Calculated properties

ZnPo (space group P63mc), +3% biaxial strain in the (0001) plane | r²SCAN0 | volume: 33 Å³/atom; vs experiment: unstrained ZnPo (F-43m): volume = 31.39 Å³/atom (diffraction)
tungsten manganese boride W$_3$Mn$_3$B$_4$ (space group No. 38) | r²SCAN | volume: 10 Å³/atom